{"compound": "Cu₂UO₁₀P₂", "space_group": "C2/m, #12", "method": "DFT (r2SCAN)", "largest atomic moment [μB]": 0.71, "magnetisation [T]": 0.00, "lead of parallel spins over the best other order [meV per magnetic atom]": -13}
{"compound": "Mn4NiRh2Pd", "space_group": "P4/mmm", "method": "DFT (r2SCAN)", "largest atomic moment [μB]": 3.97, "size of the spin polarisation at Fermi level [%]": 39, "lead of parallel spins over the best other order [meV per magnetic atom]": 5}
{"compound": "FeGaO2F2", "space_group": "I41md", "method": "r2SCAN+U", "largest atomic moment [μB]": 3.86, "magnetisation [T]": 0.00, "lead of parallel spins over the best other order [meV per magnetic atom]": -193.9}
{"compound": "BeMo₃Hf₃As₂", "space_group": "P6̄2m, #189", "method": "DFT (r2SCAN)", "remark": "the magnetic order is undecided", "largest atomic moment [μB]": 0.07, "magnetisation [T]": 0.03, "size of the spin polarisation at Fermi level [%]": 11, "lead of parallel spins over the best other order [meV per magnetic atom]": 0.0}
{"compound": "GaCuTi", "space_group": "P6₃/mmc, #194", "method": "DFT (r2SCAN)", "largest atomic moment [μB]": 0.54, "magnetisation [T]": 0.00, "size of the spin polarisation at Fermi level [%]": 0.0, "lead of parallel spins over the best other order [meV per magnetic atom]": -6}
{"compound": "NaO₃", "space_group": "Imm2, #44", "method": "DFT (PBEsol)", "largest atomic moment [μB]": 0.27, "magnetisation [T]": 0.00, "lead of parallel spins over the best other order [meV per magnetic atom]": -8}
{"compound": "Tc₂UC₂", "space_group": "P3̄m1, #164", "method": "DFT (r2SCAN)", "remark": "the magnetic order is undecided", "largest atomic moment [μB]": 1.27, "magnetisation [T]": 0.30, "size of the spin polarisation at Fermi level [%]": 33, "lead of parallel spins over the best other order [meV per magnetic atom]": 2}
{"compound": "Chevrel-phase Mo₆HgSe₈", "method": "DFT (r2SCAN)", "remark": "the magnetic order is undecided", "largest atomic moment [μB]": 0.16, "magnetisation [T]": 0.06, "size of the spin polarisation at Fermi level [%]": 8, "lead of parallel spins over the best other order [meV per magnetic atom]": 2}
{"compound": "CoMn₂As₂", "space_group": "P2₁/m, #11", "method": "DFT (r2SCAN)", "largest atomic moment [μB]": 3.98, "magnetisation [T]": 0.00, "size of the spin polarisation at Fermi level [%]": 0.0, "lead of parallel spins over the best other order [meV per magnetic atom]": -37}
{"compound": "Cr₂CdAgO₈", "space_group": "C2/m, #12", "method": "r2SCAN+U", "largest atomic moment [μB]": 0.44, "magnetisation [T]": 0.00, "lead of parallel spins over the best other order [meV per magnetic atom]": -6}
{"compound": "MnSrGe", "space_group": "P4/nmm, #129", "observed": "ordered moment = 3.29 μB (powder, for Mn, neutron diffraction)", "method": "r2SCAN+rVV10", "largest atomic moment [μB]": 4.00, "magnetisation [T]": 0.00, "lead of parallel spins over the best other order [meV per magnetic atom]": -288}
{"compound": "ScCoNi4", "space_group": "F-43m", "method": "DFT (r2SCAN)", "largest atomic moment [μB]": 1.89, "magnetisation [T]": 0.53, "size of the spin polarisation at Fermi level [%]": 70, "lead of parallel spins over the best other order [meV per magnetic atom]": 90.4}
{"compound": "LuHfFe4", "space_group": "F-43m", "method": "DFT (r2SCAN)", "largest atomic moment [μB]": 2.49, "magnetisation [T]": 0.93, "size of the spin polarisation at Fermi level [%]": 21}
{"compound": "VCr₂O₆", "space_group": "Pna2₁, #33", "method": "r2SCAN+U+rVV10", "largest atomic moment [μB]": 2.13, "magnetisation [T]": 0.67, "lead of parallel spins over the best other order [meV per magnetic atom]": 25}
{"compound": "Ca2CoH4", "space_group": "I4/mmm", "method": "DFT (r2SCAN)", "largest atomic moment [μB]": 1.19, "magnetisation [T]": 0.00, "size of the spin polarisation at Fermi level [%]": 0.0, "lead of parallel spins over the best other order [meV per magnetic atom]": -159.9}
{"compound": "TiYSi", "space_group": "P4/nmm, #129", "method": "DFT (r2SCAN)", "largest atomic moment [μB]": 0.70, "size of the spin polarisation at Fermi level [%]": 31}
{"compound": "Mn₃Li₂O₆", "space_group": "C2/m, #12", "method": "r2SCAN+U", "largest atomic moment [μB]": 3.25, "magnetisation [T]": 0.00, "size of the spin polarisation at Fermi level [%]": 0.0, "lead of parallel spins over the best other order [meV per magnetic atom]": -6}
{"compound": "Sc₂CN", "space_group": "R3̄m, #166", "method": "DFT (r2SCAN)", "remark": "the magnetic order is undecided", "largest atomic moment [μB]": 0.23, "magnetisation [T]": 0.08, "size of the spin polarisation at Fermi level [%]": 0.0, "lead of parallel spins over the best other order [meV per magnetic atom]": 2}
{"compound": "MoCrSr₂O₆", "space_group": "I4/m, #87", "method": "r2SCAN+U", "largest atomic moment [μB]": 2.30, "magnetisation [T]": 0.00, "lead of parallel spins over the best other order [meV per magnetic atom]": -60}
{"compound": "RhFeO₃", "space_group": "R3c, #161", "method": "DFT (r2SCAN)", "largest atomic moment [μB]": 3.72, "magnetisation [T]": 0.00, "lead of parallel spins over the best other order [meV per magnetic atom]": -174}
{"compound": "NH₄FeSe₂", "space_group": "C2/m, #12", "method": "r2SCAN+rVV10", "largest atomic moment [μB]": 3.31, "magnetisation [T]": 0.00, "lead of parallel spins over the best other order [meV per magnetic atom]": -503}
{"compound": "Ti₂Na₂Sb₂O", "space_group": "I4/mmm, #139", "method": "DFT (PBE)", "largest atomic moment [μB]": 0.16, "magnetisation [T]": 0.04, "size of the spin polarisation at Fermi level [%]": 29, "lead of parallel spins over the best other order [meV per magnetic atom]": 0.0}
{"compound": "AgMnTe2", "space_group": "I-42d", "method": "DFT (r2SCAN)", "largest atomic moment [μB]": 4.15, "magnetisation [T]": 0.38, "size of the spin polarisation at Fermi level [%]": 100, "lead of parallel spins over the best other order [meV per magnetic atom]": 98}
{"compound": "FeCl2", "space_group": "Pnnm", "observed": "FeCl2 (hexagonal, R-3m): ordered moment = 4.4 μB (for Fe, neutron diffraction); FeCl2 (phase not stated): saturation magnetisation = 0.758 T (single crystal, along c, 1.3 K, field-induced saturation of a metamagnet)", "method": "r2SCAN+U", "largest atomic moment [μB]": 3.61, "magnetisation [T]": 0.00, "lead of parallel spins over the best other order [meV per magnetic atom]": -30}
{"compound": "TcTiLi₄O₆", "space_group": "C2, #5", "method": "DFT (r2SCAN)", "largest atomic moment [μB]": 1.67, "magnetisation [T]": 0.00, "lead of parallel spins over the best other order [meV per magnetic atom]": -1}
{"compound": "CsCl-type NpAs", "space_group": "Pm-3m", "observed": "NpAs (Fm-3m): ordered moment = 2.5 μB (for Np, 4.2 K)", "method": "DFT (r2SCAN)", "largest atomic moment [μB]": 3.76, "magnetisation [T]": 1.01, "size of the spin polarisation at Fermi level [%]": 96, "lead of parallel spins over the best other order [meV per magnetic atom]": 122}
{"compound": "Mn₂LiSbTe", "space_group": "P4mm, #99", "method": "DFT (r2SCAN)", "largest atomic moment [μB]": 4.11, "magnetisation [T]": 0.00, "lead of parallel spins over the best other order [meV per magnetic atom]": -349}
{"compound": "AlFeO₃", "space_group": "R3c, #161", "observed": "AlFeO3 (orthorhombic, Pna21): saturation moment per atom = 0.08 μB (powder, approximate, spontaneous magnetization per Fe)", "method": "r2SCAN+U", "largest atomic moment [μB]": 3.92, "magnetisation [T]": 0.00, "lead of parallel spins over the best other order [meV per magnetic atom]": -138}
{"compound": "AlV(OH)6", "space_group": "P1", "method": "r2SCAN+U+rVV10", "remark": "the magnetic order is undecided", "largest atomic moment [μB]": 1.55, "magnetisation [T]": 0.24, "lead of parallel spins over the best other order [meV per magnetic atom]": 0.0}
{"compound": "K6TiTe4", "space_group": "P42/nmc", "method": "DFT (r2SCAN)", "remark": "the magnetic order is undecided", "largest atomic moment [μB]": 1.65, "magnetisation [T]": 0.05, "lead of parallel spins over the best other order [meV per magnetic atom]": 0.0}
{"compound": "Ni3CoO4", "space_group": "R-3m", "method": "DFT (r2SCAN)", "largest atomic moment [μB]": 2.50, "magnetisation [T]": 0.16, "lead of parallel spins over the best other order [meV per magnetic atom]": -152}
{"compound": "Cu₃Cl₄", "space_group": "I4̄2m, #121", "method": "DFT (r2SCAN)", "largest atomic moment [μB]": 0.25, "magnetisation [T]": 0.08, "size of the spin polarisation at Fermi level [%]": 84, "lead of parallel spins over the best other order [meV per magnetic atom]": 4}